r2SCAN+U gives hexagonal CsNiF3 (space group P63/mmc) (remark: the magnetic order is undecided) a magnetic moment per atom of 0.4 μ_B/atom. When CsNiF3 (phase not stated) is measured, the saturation moment per atom is 0.12 μB (4.2 K, not the form ordering near 2.7 K).
r2SCAN+rVV10 predicts that Br₆MgPd (space group Pnn2, orthorhombic) has a mean atomic volume of 27 Å³ per atom.
SCAN predicts that C₂HfSi (space group P4̄m2, tetragonal) (in the GeSiC₂ lattice) has a density of states N(E) averaged over approximately EF ± 0.2 eV of 0.055 states/eV per atom.
LAK predicts that galena (PbS) (space group Fm-3m) has a mean atomic volume of 28 Å³ per atom. Measurements on it find a volume of 25.98 Å³/atom (200 K, diffraction).